DFT results

Calculations on TaCl4 (space group C2/m) (at 600 K) with r2SCAN+rVV10 yield a lattice thermal conductivity (a) of 0.37 W/(m K), a lattice thermal conductivity (b) of 3.6 W/(m K) and a lattice thermal conductivity (c) of 0.41 W/(m K).

Calculations on ZnAl₂SeS₃ (space group P1) (600 K) with r²SCAN yield a lattice thermal conductivity of 5.4 W/(m K), an isotopically pure lattice thermal conductivity of 5.5 W/(m K), a lattice thermal conductivity in 100 nm grains of 3.0 W/(m K), a lattice thermal diffusivity of 2.9 mm²/s, an isochoric heat capacity of 1.84 MJ/(m³ K) and a heat capacity weighted anharmonic linewidth percent of frequency of 2.1.

With r2SCAN+rVV10, we obtain for monoclinic diarsenic tritelluride (300 K) a lattice thermal conductivity of 1.3 W/(m K), an isotopically pure lattice thermal conductivity of 1.3 W/(m K), a lattice thermal conductivity in 100 nm grains of 1.0 W/(m K), a lattice thermal diffusivity of 0.91 mm²/s, an isochoric heat capacity of 1.38 MJ/(m³ K) and a heat capacity weighted anharmonic linewidth percent of frequency of 2.8. In experiments on it, the thermal conductivity is 2.5 W/(m K) (298 K).

Calculations on YPSe₃S (space group P1̄) (600 K) with r2SCAN+rVV10 yield a lattice thermal conductivity (a) of 1.4 W/(m K), a lattice thermal conductivity (b) of 1.0 W/(m K) and a lattice thermal conductivity (c) of 0.44 W/(m K).

With r²SCAN, we obtain for TiSi₂O₆ (space group C2/c) (600 K) a lattice thermal conductivity (a) of 4.5 W/(m K), a lattice thermal conductivity (b) of 4.5 W/(m K) and a lattice thermal conductivity (c) of 6.7 W/(m K).

Calculations on TiMnCoGe (space group F4̄3m) (600 K) with r²SCAN yield a lattice thermal conductivity of 16 W/(m K), an isotopically pure lattice thermal conductivity of 17 W/(m K), a lattice thermal conductivity in 100 nm grains of 13 W/(m K), a lattice thermal diffusivity of 4.7 mm²/s, an isochoric heat capacity of 3.35 MJ/(m³ K) and a heat capacity weighted anharmonic linewidth percent of frequency of 0.52.

With r2SCAN+rVV10, we obtain for Na₃Y₂ScSe₆ (space group C2/m) (600 K) a lattice thermal conductivity of 1.7 W/(m K), an isotopically pure lattice thermal conductivity of 1.7 W/(m K), a lattice thermal conductivity in 100 nm grains of 1.5 W/(m K), a lattice thermal diffusivity of 1.0 mm²/s, an isochoric heat capacity of 1.68 MJ/(m³ K) and a heat capacity weighted anharmonic linewidth percent of frequency of 4.5.

Calculations on NdTm3S6 (space group P21/m) (at 300 K) with r²SCAN yield a lattice thermal conductivity (a) of 2.5 W/(m K), a lattice thermal conductivity (b) of 4.6 W/(m K) and a lattice thermal conductivity (c) of 3.5 W/(m K).

With r²SCAN, we obtain for Ba₃Al₁₀GeO₂₀ (space group C2/m) (300 K) a lattice thermal conductivity (a) of 4.9 W/(m K), a lattice thermal conductivity (b) of 3.9 W/(m K) and a lattice thermal conductivity (c) of 5.8 W/(m K).

Calculations on Ba₂Y(CO₃)₂F₃ (space group Pbcn) (300 K) with r²SCAN yield a lattice thermal conductivity (a) of 1.6 W/(m K), a lattice thermal conductivity (b) of 1.7 W/(m K) and a lattice thermal conductivity (c) of 1.6 W/(m K).

Calculations on Fr₂Ti₂O₅ (space group C2/m) (300 K) with r2SCAN+U yield a lattice thermal conductivity of 2.6 W/(m K), an isotopically pure lattice thermal conductivity of 2.7 W/(m K), a lattice thermal conductivity in 100 nm grains of 2.1 W/(m K), a lattice thermal diffusivity of 1.5 mm²/s, an isochoric heat capacity of 1.77 MJ/(m³ K) and a heat capacity weighted anharmonic linewidth percent of frequency of 2.7.

Calculations on GaGeAsS (space group P3m1) (at 600 K) with r2SCAN+rVV10 yield a lattice thermal conductivity (a) of 13 W/(m K), a lattice thermal conductivity (b) of 13 W/(m K) and a lattice thermal conductivity (c) of 1.2 W/(m K).

Calculations on La2O(CN2)2 (space group C2/c) (at 300 K) with r²SCAN yield a lattice thermal conductivity (a) of 3.4 W/(m K), a lattice thermal conductivity (b) of 3.4 W/(m K) and a lattice thermal conductivity (c) of 3.7 W/(m K).

Calculations on Ca₃BCNCl₂ (space group Pnma) (300 K) with r²SCAN yield a lattice thermal conductivity of 3.2 W/(m K), an isotopically pure lattice thermal conductivity of 3.3 W/(m K), a lattice thermal conductivity in 100 nm grains of 2.7 W/(m K), a lattice thermal diffusivity of 1.8 mm²/s, an isochoric heat capacity of 1.80 MJ/(m³ K) and a heat capacity weighted anharmonic linewidth percent of frequency of 1.6.

With r2SCAN+rVV10, we obtain for AgS2 (space group C2/m) (at 600 K) a lattice thermal conductivity of 1.5 W/(m K), an isotopically pure lattice thermal conductivity of 1.5 W/(m K), a lattice thermal conductivity in 100 nm grains of 1.3 W/(m K), a lattice thermal diffusivity of 0.76 mm²/s, an isochoric heat capacity of 1.93 MJ/(m³ K) and a heat capacity weighted anharmonic linewidth percent of frequency of 6.5.

With r²SCAN, we obtain for Hf2FePtBi2 (space group I-42d) (at 300 K) a lattice thermal conductivity (a) of 6.9 W/(m K), a lattice thermal conductivity (b) of 6.9 W/(m K) and a lattice thermal conductivity (c) of 6.4 W/(m K).

Calculations on Cu₂HfTe₂Se (space group C2/m) (300 K) with r²SCAN yield a lattice thermal conductivity of 2.5 W/(m K), an isotopically pure lattice thermal conductivity of 2.5 W/(m K), a lattice thermal conductivity in 100 nm grains of 1.5 W/(m K), a lattice thermal diffusivity of 1.5 mm²/s, an isochoric heat capacity of 1.67 MJ/(m³ K) and a heat capacity weighted anharmonic linewidth percent of frequency of 2.3.

Calculations on Cs₂TcF₆ (space group P3̄m1) (300 K) with r²SCAN yield a lattice thermal conductivity (a) of 1.1 W/(m K), a lattice thermal conductivity (b) of 1.1 W/(m K) and a lattice thermal conductivity (c) of 0.81 W/(m K).

Calculations on SrCoOSe (space group P63mc) (at 300 K) with r²SCAN yield a lattice thermal conductivity of 7.6 W/(m K), an isotopically pure lattice thermal conductivity of 7.7 W/(m K), a lattice thermal conductivity in 100 nm grains of 5.4 W/(m K), a lattice thermal diffusivity of 4.1 mm²/s, an isochoric heat capacity of 1.86 MJ/(m³ K) and a heat capacity weighted anharmonic linewidth percent of frequency of 1.0.

With r2SCAN+U, we obtain for MnSeO₃ (manganese(II) selenite) (space group P2₁/c) (300 K) a lattice thermal conductivity of 0.90 W/(m K), an isotopically pure lattice thermal conductivity of 0.90 W/(m K), a lattice thermal conductivity in 100 nm grains of 0.83 W/(m K), a lattice thermal diffusivity of 0.42 mm²/s, an isochoric heat capacity of 2.16 MJ/(m³ K) and a heat capacity weighted anharmonic linewidth percent of frequency of 7.7.

Calculations on CrSiTe₃ (chromium silicon tritelluride) (space group R3̄) (300 K) with r2SCAN+rVV10 yield a lattice thermal conductivity of 11 W/(m K), an isotopically pure lattice thermal conductivity of 11 W/(m K), a lattice thermal conductivity in 100 nm grains of 5.3 W/(m K), a lattice thermal diffusivity of 7.8 mm²/s, an isochoric heat capacity of 1.38 MJ/(m³ K) and a heat capacity weighted anharmonic linewidth percent of frequency of 0.72. Experimentally, it has a thermal conductivity of 1.15 W/(m K) (polycrystal, 95% dense, 295 K, laser flash).

With r2SCAN+rVV10, we obtain for Ga₂SiTe (space group I4̄2d) (300 K) a lattice thermal conductivity (a) of 13 W/(m K), a lattice thermal conductivity (b) of 13 W/(m K) and a lattice thermal conductivity (c) of 11 W/(m K).

Calculations on hexagonal graphite (carbon) (600 K) with r2SCAN+rVV10 yield a lattice thermal conductivity of 410 W/(m K), an isotopically pure lattice thermal conductivity of 420 W/(m K), a lattice thermal conductivity in 100 nm grains of 220 W/(m K), a lattice thermal diffusivity of 130 mm²/s, an isochoric heat capacity of 3.13 MJ/(m³ K) and a heat capacity weighted anharmonic linewidth percent of frequency of 0.40.

Calculations on Sr3YFeO6 (space group R-3c) (at 600 K) with r2SCAN+U yield a lattice thermal conductivity (a) of 2.3 W/(m K), a lattice thermal conductivity (b) of 2.3 W/(m K) and a lattice thermal conductivity (c) of 4.1 W/(m K).